formula & space group & system & method & remark & result & measured \\
\hline
CaO & Pm-3m & - & DFT (PBEsol) & - & calculated band gap 2.69 eV & CaO (NaCl type, Fm-3m): band gap 7.0 eV (approximate value) \\
BaFe$_{12}$O$_{19}$ & P6$_3$mc & - & hybrid DFT (HSE06) & - & volume 10.9 Å³/atom & BaFe12O19 (P63/mmc): volume 10.75 Å³/atom (diffraction) \\
HP3-SiS$_2$ & - & - & DFT (r2SCAN) & - & bulk modulus 30 GPa & - \\
ScZrRh$_2$ & Fm-3m & (110) slab, 6.8 Å thick film & HSEsol & - & work function 4.18 eV & - \\
NbV$_4$Rh$_5$ & P4/mmm & - & BEEF-vdW & - & density of states within about 0.2 eV of the Fermi level 1.136 states/eV per atom & - \\
KHSO$_3$ & P-1 & - & hybrid DFT (HSE06) & - & calculated band gap 6.45 eV & - \\
Ge$_2$TiCl$_8$ & C2/m & - & vdW-DF3-opt1 & doubtful: it includes the strain energy of another functional's geometry & formation energy -1.32 eV/atom & - \\
amorphous silicon-nitrogen-oxygen-hydrogen (30 at.% Si, 17 at.% N, 10 at.% O and 43 at.% H, 2.040 g/cc) & - & - & r2SCAN+rVV10 & a learned potential made the glass & harmonic heat capacity (500 K) 1.28 J/(g K); harmonic heat capacity (600 K) 1.40 J/(g K) & - \\
TiPd$_4$Zn$_2$In & P4/mmm & - & DFT (r2SCAN) & - & mean interband ε2 from 800 to 2500 nm 25 & - \\
La$_4$Zn$_2$In & R-3m & (0001) slab, 8.4 Å thick film & DFT (r2SCAN) & - & mean distance to the nearest neighbour 3.231 Å; distance between the film's outermost nuclei 6.479 Å; shortest distance between two atoms 3.228 Å & - \\
BaS3 & P-421m & F on S's site, site 4e at 0.18 0.68 0.48, in the growth that favours it most & r2SCAN+rVV10 with HSE06 band edges & - & formation energy with Fermi level at valence band top (charge +1) 1.29 eV; formation energy with Fermi level at valence band top (charge 0) 1.42 eV; formation energy with Fermi level at valence band top (charge -1) 2.29 eV & - \\
SbBiSe3 & Pnma & random alloy & hybrid DFT (HSE06) & - & gaps to the conduction edge at other points (near k = (0, 0.14, 0)) 1.57 eV; gaps to the conduction edge at other points (near k = (0.27, 0.29, 0)) 1.59 eV; gaps to the conduction edge at other points (zone-boundary point k = (0.5, 0, 0)) 1.76 eV & - \\